formula & space group & case & theory & remark & result & experiment \\
\hline
Mg$_{3}$CdSeS$_{3}$ & Pmm2, #25 & - & PBEsol & - & conduction-band effective mass 0.22 m_e & - \\
Zr$_{2}$SrLiF$_{11}$ & Cm, #8 & - & r2SCAN & - & calculated density 3.59 g/cm³; energy above the lowest-energy combination of other phases 44 meV per atom; atomisation energy per atom 5.59 eV per atom & - \\
PdNbCu$_{3}$Te$_{4}$ & P$\bar{4}$3m, #215 & - & HSE06 & - & theoretical electronic band gap 1.39 eV & - \\
BiP$_{2}$V$_{3}$C$_{6}$ & - & 2D slab & HSEsol & doubtful: it includes the strain energy of another functional's geometry & mixing energy relative to isostructural BiVC$_{2}$ and PVC$_{2}$ sheets -93.99 meV per atom & - \\
NbTeBr$_{3}$ & P$\bar{1}$, #2 & - & r2SCAN+rVV10 & - & magnetic moment 0.00 μB per atom & - \\
LaP$_{3}$O$_{9}$ & C2/c, #15 & - & r2SCAN & - & magnetic moment 0.00 μB per atom & - \\
P$_{5}$N$_{5}$Cl$_{10}$ & P1, #1 & - & r2SCAN+D4 & - & lattice energy 116.3 kJ/mol & - \\
K$_{3}$Ta$_{3}$O$_{12}$B$_{2}$ & P$\bar{6}$2m, #189 & - & r2SCAN & - & bulk modulus 166 GPa & - \\
VFePb$_{2}$O$_{6}$ & I4mm, #107 & - & r2SCAN+U & - & largest atom-resolved magnetic moment 3.70 μ_B; saturation magnetization 0.00 T; energy gain of the FM state over the most stable alternative spin configuration -13 meV per magnetic atom & - \\
NaYC$_{2}$N$_{4}$ & R$\bar{3}$m, #166 & - & PBEsol & - & calculated density 2.81 g/cm³ & - \\
MnCaO$_{3}$ & Pnma, #62 & - & r2SCAN & - & calculated density 4.64 g/cm³; energy above the lowest-energy combination of other phases 4 meV per atom; atomisation energy per atom 5.39 eV per atom & - \\
Pt$_{2}$NiB$_{2}$ & R$\bar{3}$m, #166 & (0001) surface, no spin & PBE & - & electron work function 5.20 eV & - \\
LiCuSb2S4 & Pmn21 & - & r2SCAN+rVV10 & - & mean atomic volume 21.2 Å³ per atom & - \\
Zn$_{4}$TeSe$_{3}$ & P$\bar{4}$3m, #215 & - & PBEsol+D3 & - & second-order elastic constant C$_{44}$ 30.90 GPa; Poisson's ratio (Voigt–Reuss–Hill average) 0.353; longitudinal wave speed c$_{L}$ in a polycrystal 4.229 km s⁻¹; aggregate shear-wave velocity V$_{S}$ 2.015 km s⁻¹; Debye temperature (elastic) 235.2 K & - \\
SrCuSb & P63/mmc & - & r2SCAN & - & mean atomic volume 26.1 Å³ per atom & - \\
SnGaBaH & P3m1, #156 & - & r2SCAN & - & calculated density 5.59 g/cm³; energy above the lowest-energy combination of other phases -16 meV per atom; atomisation energy per atom 3.24 eV per atom & - \\
2H-SiC & - & +1% biaxial strain in the (11-20) plane & revPBE & - & theoretical minimum direct energy gap 4.009 eV & unstrained SiC (cubic, F-43m): smallest direct gap 6.0 eV (300 K) \\
tetradymite-type Sb$_{2}$Te$_{2}$Se & - & temperature: 600, doping: 20 & a constant relaxation time in r2SCAN with spin-orbit coupling & - & S (n-type, 10²⁰ cm⁻³, 600 K, constant τ) -143 μV K⁻¹; p-type Seebeck coefficient S (CRTA, p = 10²⁰ cm⁻³, T = 600 K) 192 μV K⁻¹ & - \\
CdGeP$_{2}$ & Pna2$_{1}$, #33 & - & r2SCAN & - & mean effective mass m* of the heavier charge carrier 0.41 m_e & - \\
La4PtZn & Pmn21 & - & anisotropic Eliashberg theory in PBEsol & - & T$_{c}$ (aniso. Eliashberg) 5.1 K & - \\
KBa2NPo & Cmcm & - & r2SCAN+rVV10 & - & maximum phonon frequency ω$_{max}$ at the Gamma point (no NAC) 470 cm^-1; Raman shift of the most intense peak 170 cm^-1; Raman scattering efficiency of the strongest peak above 50 cm⁻¹ 2323.3 10⁻⁹ per cm and steradian; differential Raman cross-section per unit volume summed over all non-LO lines above 50 cm⁻¹ 4134.6 10⁻⁹ per cm and steradian; fraction of the total integrated Raman intensity in the strongest peak 56 % & - \\
Sc4Pt6Al7 & Im-3m & - & PBE & - & magnetic moment 0.00 μB per atom & - \\
K$_{3}$Sb & P6$_{3}$/mmc, #194 & - & HSE06@PBE & - & theoretical minimum direct energy gap 1.006 eV & band gap 1.1 eV (α) \\
La$_{4}$O$_{4}$Se$_{3}$ & Amm2, #38 & - & HSE06 & - & theoretical direct band gap 2.28 eV & band gap 1.89 eV (diffuse reflectance) \\